Simulation summary

We ran DFT-r2SCAN on Nb3Mo4 in R-3 and found that its bulk modulus is 231 GPa.
When PaRb₂F₆ in P4₂/mnm is calculated with r2SCAN shifted to the HSE06 gap, the onset of direct absorption at 1 per μm is 4.96 eV, the calculated onset above band gap is 2.03 eV, the onset of direct absorption at 10 per μm is 5.20 eV, the direct absorption at 589 nm is 0.00 per μm and the efficiency of an ideal solar cell 0.5 μm thick by direct absorption is 0.1 %.
When Lu2O2Se in P-3m1 is calculated with DFT-r2SCAN, the static dielectric constant is 13.6.
As measured, NiS (R3m) has a formation enthalpy of -82 kJ/mol (millerite, 298.15 K). We ran DFT-r2SCAN on millerite (NiS) in R3m and found that its formation energy is -0.45 eV per atom.
We ran r2SCAN with HSE06 band edges on a NiGe contact on AlP(110) (remark: this method failed a lab check: a barrier's change between two contacts on one III–V crystal; this method failed a lab check: a barrier's change between two nitrides or other such compounds on Si or Ge) and found that its electron barrier is 0.832 eV and its hole barrier is 1.43 eV.
We ran DFT-r2SCAN on InAg₂Mg₈ in Imm2 and found that its elastic constant (C11) is 96.3 GPa, its elastic constant (C12) is 22.9 GPa, its elastic constant (C13) is 34.4 GPa, its elastic constant (C22) is 73.9 GPa, its elastic constant (C23) is 43.8 GPa and its elastic constant (C33) is 67.4 GPa.
When MgSrAsI in R3̄m is calculated with DFT-HSE06, the calculated band gap is 2.41 eV.
In the lab, GaCuS2 (I-42d) shows a band gap of 2.53 eV (with an exciton binding energy of 29 meV added, extrapolated to 0 K, by photoluminescence, on a single crystal). When chalcopyrite GaCuS₂ in I4̄2d is calculated with Hartree-Fock, the calculated widest gap near the Fermi level is 9.494 eV and the calculated gap between filled and empty levels is 9.494 eV.
When Ba₅Sb₂O₂ in P4/mmm is calculated with r2SCAN+rVV10, the vibrational free energy (50 K) is 20 meV/atom, the vibrational free energy (100 K) is 13 meV/atom, the vibrational free energy (200 K) is -17 meV/atom, the vibrational free energy (298 K) is -58 meV/atom, the vibrational free energy (600 K) is -228 meV/atom and the vibrational free energy (1000 K) is -512 meV/atom.
We ran DFT-HSE06 on S on the Ge site in Ge₂SiS₄ in P2₁/c (at (0.03, 0.17, 0.28) on a 4e lattice site) and found that its transition level above valence band (+2/0) is 0.47 eV, its transition level below conduction band (+2/0) is 2.58 eV, its transition level above valence band (0/-2) is 1.54 eV and its transition level below conduction band (0/-2) is 1.50 eV.
We ran r2SCAN with HSE06's shift on amorphous Sn55Mg29In16 oxide (remark: a learned potential made the glass) and found that its calculated Tauc gap is 2.625 eV and its refractive index at 633 nm is 1.988.
When monoclinic HfO2 in P21/c is calculated with a fit to the RPA's screening (on r2SCAN's bands), the inverse range of the screening is 1.50 Å⁻¹.
We ran DFT-r2SCAN on Ca₁₀P₆O₂₄Te in P3̄ and found that its bulk over shear modulus is 2.04, its longitudinal sound speed is 6.57 km/s, its transverse sound speed is 3.58 km/s, its mean sound speed is 3.99 km/s, its Debye temperature is 502 K and its minimum lattice thermal conductivity is 1.4 W/(m K).
In experiments on SnLi2S3 (C2/c), the band gap is 2.38 eV. When SnLi₂S₃ in C2/c is calculated with DFT-HSE06, the calculated least direct gap is 2.37 eV and the calculated band gap with spin-orbit coupling is 2.32 eV.
We ran r2SCAN with HSE06 band edges on Zn on Sn's site in inverse spinel Zn2SnO4 in Imma (in the growth that favours it most) (remark: further charges may be stable) and found that its formation energy with Fermi level in mid gap is 2.25 eV.
We ran r2SCAN+rVV10 on Bi₂ZnCaBa in Cmc2₁ (for T = 300 K) and found that its lattice thermal conductivity is 1.5 W/(m K), its isotopically pure lattice thermal conductivity is 1.5 W/(m K), its lattice thermal conductivity in 100 nm grains is 1.2 W/(m K), its lattice thermal diffusivity is 1.2 mm²/s, its isochoric heat capacity is 1.24 MJ/(m³ K) and its heat capacity weighted anharmonic linewidth percent of frequency is 1.8.
We ran r2SCAN+rVV10 on Dy5Ni2In4 in Pbam and found that its volume is 22.6 Å³ per atom.
We ran DFT-r2SCAN on MoTiGe₂Si₂ in Amm2 (-1% uniaxial strain parallel to [001]) and found that its lowest optical phonon at the zone centre (negative if imaginary) is 137.0 cm⁻¹.
When the interface of In₀.₆₂₅Ga₀.₃₇₅As₀.₃₇₅P₀.₆₂₅ with AlAs₁₋ₓPₓ (x = 0.3125), (001) orientation, at the in-plane lattice constant of GaAs is calculated with HSE06 + spin-orbit coupling, the electron barrier from the first layer into the second is 0.142 eV, the hole barrier from the first layer into the second is 0.511 eV, the calculated first layer's gap is 1.278 eV and the calculated second layer's gap is 1.930 eV.
When Mn₃VNb₂ in R3̄m (double counting: fixed, bands: r2scan, kelvin: 600) is calculated with r2SCAN+DMFT at 600 K with a fixed double counting, paramagnetic, the paramagnet's gap by DMFT is 0.0 eV, the mass enhancement by DMFT is 1.48, the electronic heat capacity coefficient γ by DMFT, per formula unit is 24.8 mJ/(mol K²), the paramagnet's largest lasting local moment along one axis by DMFT is 0.57 μB and the largest instantaneous local moment along one axis by DMFT is 2.07 μB.
When PdC₁₀N₂H₁₀I₂ in C2/m is calculated with r2SCAN+rVV10, the calculated least direct gap with spin-orbit coupling is 1.90 eV.
We ran DFT-r2SCAN on Al₃Mn in I4/mmm and found that its bulk modulus is 80 GPa.
We ran r2SCAN + spin-orbit coupling on Ge₃Si₁₃ in P1 (remark: The undoped crystal's own electrons and holes change the coefficient by 10 μV/K or more up to 10¹⁹ per cm³ at 900 K, and the second set's often at heavier doping and lower temperature too. Those values hang on the gap, and on giving electrons and holes the same relaxation time. r2SCAN usually makes a gap too narrow. HSE06 gives these bands a gap of 1.06 eV) and found that its undoped Seebeck coefficient (best conducting, 600 K) is -45 μV/K, its undoped Seebeck coefficient (best conducting, 900 K) is -15 μV/K, its undoped Seebeck coefficient (second, 600 K) is -45 μV/K, its undoped Seebeck coefficient (second, 900 K) is -7 μV/K, its undoped Seebeck coefficient (third, 600 K) is -56 μV/K and its undoped Seebeck coefficient (third, 900 K) is -18 μV/K.
We ran DFT-r2SCAN on CaPd4Ga8 in I4/mmm and found that its field gradient Vzz (Ca) is 1.28 ×10²¹ V/m², its field gradient's asymmetry (Ca) is 0.00, its quadrupole coupling size (Ca) is 1.27 MHz, its highest NQR line (Ca) is 0.271 MHz, its field gradient Vzz (Pd) is -3.90 ×10²¹ V/m² and its field gradient's asymmetry (Pd) is 0.22.